{"formula": "ScZr₂NiAu₂Al₃", "sg": "Amm2", "xc": "r²SCAN", "mean atoms-in-molecules (AIM) basin volume for Sc [Å^3]": 11.0, "mean atoms-in-molecules (AIM) basin volume for Zr [Å^3]": 14.6, "mean atoms-in-molecules (AIM) basin volume for Ni [Å^3]": 25.5, "mean atoms-in-molecules (AIM) basin volume for Au [Å^3]": 30.5, "mean atoms-in-molecules (AIM) basin volume for Al [Å^3]": 10.5}
{"formula": "Na₃SbTe₃", "sg": "P2₁3", "xc": "the study of doping limits (r2SCAN+rVV10, against HSE06's band edges)", "n-type doping limit below the conduction band minimum [eV]": 0.56, "lowest Fermi level attainable by p-type doping, referenced to the VBM [eV]": 0.43, "lower of the n-type and p-type doping limits [eV]": 0.43}
{"formula": "Sb4O5Br2", "sg": "P21/c", "xc": "r²SCAN", "average volume per atom [A^3/atom]": 21.2, "measured": "volume = 20.61 Å³/atom (293 K, diffraction)"}
{"formula": "W₃ReN₈", "sg": "P-6m2", "xc": "r²SCAN", "ΔHf [eV/atom]": -0.18}
{"formula": "Y₀.₇₃₃La₀.₂₆₇Ir₃B₂", "sg": "P6/mmm", "case": "substitutionally disordered alloy", "xc": "r²SCAN", "mixing enthalpy [meV per atom]": 3.9, "interaction parameter Ω [eV per shared site]": 0.121, "density [g/cm3]": 14.35, "departure of the cell volume from Vegard's law (positive if larger) [%]": 0.1}
{"formula": "rutile magnesium fluoride", "sg": "P4₂/mnm", "case": "initial structure: rutile", "xc": "rMGGAC", "calculated band-gap energy [eV]": 8.53, "measured": "optical gap = 11.8 eV (single crystal, approximate one-photon absorption edge)"}
{"formula": "Cd4S3Se", "sg": "I4/mmm", "xc": "MACE-MPA-0 (machine-learned potential)", "minimum optical phonon frequency ω_min at the Γ point (imaginary modes negative) [1/cm]": 44.97}
{"formula": "y-yttrium disilicate", "case": "Al_{Si}, 2e Wyckoff site, (x, y, z) = (0.15, 0.25, 0.57)", "xc": "r2SCAN with HSE06 band edges", "remark": "further charges may be stable", "ZPL of the conduction-band-to-defect transition (initial charge state 0) [eV]": 5.45, "E_rel (e⁻ capture at q = 0) [eV]": 1.42, "average vibrational quantum for electron capture by a centre of charge 0 [meV]": 55, "lower bound on the electron–phonon coupling strength (Huang–Rhys S) for electron capture at defect charge 0": 26.1, "classical barrier height Eb for radiationless electron capture at defect charge 0 [eV]": 2.84, "peak photon energy emitted if electron capture by the 0 charge state is radiative [eV]": 4.03}
{"formula": "stannite Cu₂HgSiTe₄", "xc": "r2SCAN+rVV10", "compression modulus [GPa]": 57}
{"formula": "YZnAsO", "sg": "P4/nmm", "xc": "r²SCAN", "single-crystal elastic constant C11 [GPa]": 197, "single-crystal elastic constant C12 [GPa]": 37.6, "single-crystal elastic constant C13 [GPa]": 42.6, "single-crystal elastic constant C33 [GPa]": 122, "single-crystal elastic constant C44 [GPa]": 21.7, "single-crystal elastic constant C66 [GPa]": 44.5}
{"formula": "Ni₁₄SiP", "sg": "P4/mmm", "xc": "r²SCAN", "mean atoms-in-molecules (AIM) basin volume for Ni [Å^3]": 10.3, "mean atoms-in-molecules (AIM) basin volume for Si [Å^3]": 10.8, "mean atoms-in-molecules (AIM) basin volume for P [Å^3]": 12.7}
{"formula": "Ce₅Si₃", "sg": "P6₃/mcm", "xc": "r²SCAN", "average Bader charge of Ce [e]": 1.11, "average Bader charge of Si [e]": -1.85}
{"formula": "Sc2FeSi2", "sg": "P4/mbm", "xc": "HSE06", "calculated band-gap energy [eV]": 0.00}
{"formula": "Na2W2O7", "sg": "Cmce", "xc": "r2SCAN0", "ΔHf [eV/atom]": -2.27, "measured": "formation enthalpy = -574.8 kcal/mol (298 K)"}
{"formula": "RaPbTeO6", "sg": "P312", "xc": "r²SCAN", "Vzz(O) [×10²¹ V/m²]": 10.4, "ηQ(O)": 0.84, "abs(CQ) for O [MHz]": 6.41, "position of the highest-frequency peak in the oxygen NQR spectrum [MHz]": 1.74}
{"formula": "NaScPuBr₆", "sg": "P-31c", "xc": "r2SCAN+U", "ΔHf [eV/atom]": -1.91}